Simulation summary

a hybrid's calculation of manganese's light (HSE06 ΔSCF on r2SCAN+U's structure, scaled to measurement) predicts that Mg8B12O25Te (P-43m, no. 215) has an energy of Mn²⁺'s emission of 2.41 eV. a hybrid's calculation of manganese's light (HSE06 ΔSCF on r2SCAN+U's structure, scaled to measurement) predicts that Ca3Al2TiSi3O13F2 (P-1) has an energy of Mn²⁺'s emission of 1.993 eV. a hybrid's calculation of manganese's light (HSE06 ΔSCF on r2SCAN+U's structure, scaled to measurement) gives barium calcium chloride (BaCaCl4) (P2/c, no. 13) an energy of Mn²⁺'s emission of 2.126 eV.